{"formula": "tetragonal BaPdZnGe2", "sg": "I-4m2, no. 119", "xc": "r²SCAN", "C11 [GPa]": 125, "C12 [GPa]": 42.2, "C13 [GPa]": 50.6, "C33 [GPa]": 88.3, "C44 [GPa]": 37.5, "C66 [GPa]": 28.7}
{"formula": "Ti2O3(11-20) (R-3c) on top of Hf2Si(101) (I4/mcm)", "xc": "r²SCAN+rVV10", "work of separation [J/m²]": 2.39, "shortest nearest-neighbor distance across the interface [Å]": 1.99, "contact potential difference [eV]": 0.23}
{"formula": "Ba2Zr7O16", "sg": "R-3", "case": "Zr on Ba's site, in the growth that favours it most", "xc": "r²SCAN with HSE06 band edges", "remark": "further charges may be stable", "defect formation energy ΔHD,q (q = +2, EF = EV) [eV]": -7.76, "defect formation energy ΔHD,q (q = +1, EF = EV) [eV]": -3.30}
{"formula": "full-Heusler Co2MnGa", "xc": "r²SCAN", "ΔHf [eV per atom]": -0.22, "lab value": "formation enthalpy -120 kJ/mol (powder, 298 K, high-temperature direct synthesis calorimetry)"}
{"formula": "Sr2ZrF8", "sg": "I-42m", "xc": "r²SCAN", "remark": "has imaginary modes", "high-frequency dielectric constant ε∞": 2.23, "RI": 1.49, "birefringence δ": 0.015, "reflectance in the transparent region below the gap": 0.039, "αel [Å³ per formula unit]": 11.9, "highest LO frequency of the IR-active modes [1/cm]": 596}
{"formula": "monoclinic Y5Te", "sg": "Cm, no. 8", "xc": "r²SCAN", "yttrium 4d density of states at the Fermi energy per eV per yttrium atom": 0.69, "tellurium 5s density of states at the Fermi energy per eV per tellurium atom": 0.009, "tellurium 5p density of states at the Fermi energy per eV per tellurium atom": 0.060}
{"formula": "triclinic ordered PbZr0.75Ti0.25O3", "sg": "P1, no. 1", "case": "holes in the valence band", "xc": "r²SCAN+SOC", "highest power factor normalised by the relaxation time at 300 K [×10¹⁰ W/(m K² s)]": 13, "highest power factor normalised by the relaxation time at 600 K [×10¹⁰ W/(m K² s)]": 26, "highest power factor normalised by the relaxation time at 900 K [×10¹⁰ W/(m K² s)]": 30}
{"formula": "orthorhombic YZr", "sg": "Cmcm, no. 63", "xc": "r²SCAN", "width of the energy range where the principal components of Re ε differ in sign [eV]": 0.00, "mean interband ε″ (800–2500 nm)": 29}